{"formula": "KBrF2", "sg": "R-3m", "xc": "HSE06", "theoretical electronic band gap [eV]": 4.3}
{"formula": "tetragonal Na2Mg2AsP", "sg": "P4mm", "xc": "r²SCAN", "theoretical electronic band gap [eV]": 2.0}
{"formula": "hexagonal LaPtAs", "sg": "P-6m2", "xc": "PBEsol+SOC", "theoretical electronic band gap [eV]": 0.0}
{"formula": "tetragonal HgAg2I4", "sg": "I-42m", "expt.": "HgAg2I4 (I-4): band gap = 2.45 eV (nanostructure, diffuse reflectance)", "xc": "DD-r2SCANH", "theoretical electronic band gap [eV]": 2.8}
{"formula": "orthorhombic Hf2TaN", "sg": "Cmmm", "xc": "r²SCAN", "theoretical electronic band gap [eV]": 0.0}
{"formula": "tetragonal Sr2Ir4SnGe3", "sg": "P-4m2", "xc": "HSE06", "theoretical electronic band gap [eV]": 0.0}
{"formula": "rhombohedral RbUSeS", "sg": "R3m", "xc": "HSE06", "theoretical electronic band gap [eV]": 0.7}
{"formula": "orthorhombic Ho2Rh3Sn5", "sg": "Cmc2_1", "xc": "r²SCAN", "remark": "4f levels left out", "theoretical electronic band gap [eV]": 0.0}
{"formula": "Al2Se2Te", "sg": "I41md", "case": "at 4 GPa", "xc": "HSE06", "theoretical electronic band gap [eV]": 3.1}
{"formula": "trigonal Rb3PbHg2F9", "sg": "P-3m1", "xc": "HSE06", "theoretical electronic band gap [eV]": 2.6}
{"formula": "cubic V4SbS8", "sg": "F-43m", "xc": "HSE06", "theoretical electronic band gap [eV]": 0.0}
{"formula": "CsAuF3", "sg": "C2/m", "xc": "HSE06", "theoretical electronic band gap [eV]": 2.1}
{"formula": "monoclinic Ta2O4(CO3)", "sg": "P2_1/c", "xc": "r²SCAN", "theoretical electronic band gap [eV]": 3.4}
{"formula": "orthorhombic Mn5Cu", "sg": "Cmmm", "xc": "r²SCAN", "remark": "doubtful: the cell isn't fully relaxed", "theoretical electronic band gap [eV]": 0.0}
{"formula": "Cr2NiB2", "sg": "P4/mbm", "xc": "r²SCAN", "theoretical electronic band gap [eV]": 0.0}
{"formula": "orthorhombic Cu3AsSe4", "sg": "Pmn2_1", "expt.": "Cu3AsSe4 (I-42m): band gap = 0.88 eV (298 K)", "xc": "HSE06", "theoretical electronic band gap [eV]": 0.1}
{"formula": "orthorhombic BaSr2IrO5", "sg": "Immm", "xc": "HSE06", "theoretical electronic band gap [eV]": 1.3}
{"formula": "rhombohedral Tl2HgZrCl6", "sg": "R3", "xc": "r2SCAN+rVV10", "theoretical electronic band gap [eV]": 3.2}
{"formula": "tetragonal Sr5Al3F19", "sg": "I4/m", "xc": "HSE06", "theoretical electronic band gap [eV]": 9.3}
{"formula": "trigonal Fe5Sn", "sg": "P-3m1", "case": "(0001) biaxial strain, ε_∥ = -4.5%, ε_⊥ = 0", "xc": "v2-sregTM", "theoretical electronic band gap [eV]": 0.0}
{"formula": "monoclinic Na2MnSb2S6", "sg": "C2/m", "xc": "HSE06", "theoretical electronic band gap [eV]": 0.0}
{"formula": "triclinic ZnPSe2S", "sg": "P-1", "xc": "HSE06+D3", "theoretical electronic band gap [eV]": 2.6}
{"formula": "tetragonal Fr3GeF7", "sg": "P4/mbm", "xc": "r²SCAN", "theoretical electronic band gap [eV]": 5.2}
{"formula": "AgSb2PSe2", "sg": "I-4m2", "xc": "r²SCAN", "theoretical electronic band gap [eV]": 0.0}
{"formula": "monoclinic HgO2", "sg": "C2/m", "xc": "HSE06", "theoretical electronic band gap [eV]": 1.9}
{"formula": "MgCdTeS", "sg": "Pm", "case": "+3.6% shear strain between [001] and [010]", "xc": "r2SCAN+D3(BJ)", "theoretical electronic band gap [eV]": 1.5}
{"formula": "rhombohedral Cs4Tl2O", "sg": "R-3m", "xc": "r²SCAN", "remark": "without spin-orbit coupling", "theoretical electronic band gap [eV]": 0.0}
{"formula": "rhombohedral Ba2YSbO6", "sg": "R-3", "xc": "LDA", "theoretical electronic band gap [eV]": 4.2}
{"formula": "tetragonal In3PSb2", "sg": "P4/mmm", "xc": "LAK", "theoretical electronic band gap [eV]": 0.0}
{"formula": "orthorhombic MgSn", "sg": "Pmmn", "xc": "r²SCAN", "theoretical electronic band gap [eV]": 0.0}
{"formula": "monoclinic ZnCdHg3STe4", "sg": "Cm", "xc": "HISS+SOC", "theoretical electronic band gap [eV]": 0.6}
{"formula": "monoclinic PbCuF5", "sg": "C2/c", "xc": "HSE06", "theoretical electronic band gap [eV]": 1.5}